Calculations on Pt2Si (I4/mmm) with DFT (PBEsol) yield an elastic Debye temperature of 287.9 K.

Calculations on ZnHfF6 (#149) with HSE06 hybrid DFT yield a theoretical least direct gap of 8.98 eV.

Calculations on CsCoO2 (#19) (transition: Néel) with r2SCAN+rVV10 fit to orders, mean field yield a mean-field Néel temperature by the fit to orders of 1102 K.

Calculations on rock-salt lead monoselenide (under biaxial strain of -2.4% in the (001) plane) with DFT (PBEsol) yield a lowest optical phonon at the zone centre (negative if imaginary) of 46.56 cm⁻¹.

Calculations on Th2Bi (I4/mmm) with r2SCAN meta-GGA yield a density of 11.62 g/cm³, a cohesive energy of 5.23 eV/atom and a states at Fermi level of 0.721 per eV per atom.

Calculations on K3AgCl4 (#221) with DFT (PBE) yield a bulk modulus of 21 GPa.

With Stillinger-Weber (force field), we obtain for zinc-blende cadmium(II) telluride (under biaxial strain of +2.4% in the (001) plane) an energy relative to the unstrained cell of 5.538 meV/atom and a mean in-plane stress, positive in tension of 1.049 GPa.

With r2SCAN meta-GGA, we obtain for Ba2InO3Cl (P4/nmm) a volume of 19.3 Å³/atom.

Calculations on YMgSn (#139) with r2SCAN meta-GGA yield a bulk modulus of 61 GPa.

Calculations on Na4HgAs2 (#166) with r2SCAN+rVV10 yield a density of 3.80 g/cm³, an energy above competing phases of -24 meV/atom and a cohesive energy of 2.12 eV/atom.

With r2SCAN meta-GGA, we obtain for glaserite-type Rb3NaRu2O8 a spin polarisation of a current along its best direction of 0.0 %, a largest altermagnetic splitting of 0.00 eV and a mean altermagnetic splitting of 0.000 eV.

With r2SCAN meta-GGA, we obtain for CaEu3N2 (R3m) an energy of formation of -0.90 eV/atom.

With G0W0 with the Wannier-Mott model (from r2SCAN), we obtain for NaSrP (#189) an energy of the lowest direct exciton by G0W0 and the Bethe-Salpeter equation of 2.43 eV.

With r2SCAN+D4, we obtain for Zr2N2IBr (Pmm2) a density of 4.97 g/cm³ and an energy above competing phases of 20 meV/atom.

Calculations on a sheet of 2H-PbI2 (P-3m1) (3 layers) with PBE+D3(BJ) yield a cleavage energy of 0.21 J/m2.

With r2SCAN+D4, we obtain for dilithium selenide (Li2Se) (#62) a net moment of 0.00 μB/atom.

Calculations on RbCu4S3 (#63) with r2SCAN+rVV10 yield a density of 4.78 g/cm³, an energy above competing phases of 37 meV/atom, a cohesive energy of 3.82 eV/atom and a states at Fermi level of 0.28 per eV per atom. In the lab, RbCu4S3 (tetragonal, P4/mmm) shows a density of 4.975 g/cm³ (X-ray density).

With a learned potential, on slabs that it relaxed and DFT didn't, we obtain for Ba2MgF6 (#139) a mean surface energy of the equilibrium shape, from slabs that a learned potential relaxed and DFT didn't of 0.59 J/m², a share of the equilibrium shape on its main form of face, from slabs that a learned potential relaxed and DFT didn't of 83 %, a flatness of the equilibrium shape, from slabs that a learned potential relaxed and DFT didn't of 1.02, an elongation of the equilibrium shape, from slabs that a learned potential relaxed and DFT didn't of 1 and a sphericity of the equilibrium shape, from slabs that a learned potential relaxed and DFT didn't of 0.90.

Calculations on Nb5VN10 (Cm) with r2SCAN meta-GGA yield a volume of 12.5 Å³/atom.

With r2SCAN meta-GGA, we obtain for Cs2LiNbS4 (#5) a theoretical least direct gap of 2.73 eV.

Calculations on Li2SiF6 (Immm) with r2SCAN+rVV10 yield a lowest optical vibration at Γ of -48 cm⁻¹ and a highest vibration at Γ, with the longitudinal shift of 876 cm⁻¹.

Calculations on lonsdaleite elemental silicon with modified Tersoff (force field) yield a volume of 20.1 Å³/atom. In the lab, Si (Fd-3m) shows a volume of 20.02 Å³/atom (diffraction).

With DFT (PBEsol), we obtain for HfOs (#221) a theoretical band gap of 0.00 eV.

Calculations on Zn6SeS2Te3 (#157) with DFT (PBE) yield a volume of 25.2 Å³/atom.

With HSE06@PBE, we obtain for PbFCl-type BaFBr a theoretical smallest direct gap of 5.988 eV. In the lab, it shows an optical gap of 7.6 eV (excitation spectrum threshold).

With MACE-MPA-0 (machine-learned potential), we obtain for indium monoiodide (InI) (#194) (remark: doubtful: it relaxed to a cell whose proportions differ from the given one's by over 8%) a bulk modulus of 15 GPa.

With DFT (PBEsol), we obtain for GaBP2 (#156) (under biaxial strain of -1% in the (0001) plane) a lattice constant a of 3.452 Å, a lattice constant c of 5.924 Å, a density of 3.870 g/cm³, a mean distance to the nearest neighbour of 2.066 Å, a shortest distance from Ga to its first shell of neighbours of 2.238 Å and a longest distance from Ga to its first shell of neighbours of 2.330 Å.

Calculations on zinc-blende cadmium(II) selenide (#216) (under biaxial strain of -1% in the (001) plane) with RPBE yield a hole mass (harmonic mean over directions) of 0.166 m_e, an energy relative to the unstrained cell of 1.011 meV/atom and a mean in-plane stress, positive in tension of -0.422 GPa. As measured, unstrained CdSe (P63mc) has a hole mass of 0.6 m_e.

Calculations on ordered InAs0.25P0.75 (#215) with r2SCAN meta-GGA yield a theoretical smallest direct gap of 0.585 eV.

With HSE06 hybrid DFT, we obtain for MoB2O6 (#8) a theoretical band gap of 4.29 eV.

With r2SCAN+rVV10, we obtain for HgNbO3 (#141) a theoretical least direct gap of 3.05 eV.

Calculations on Ta2CN2 (#115) with r2SCAN meta-GGA yield a volume of 10.6 Å³/atom.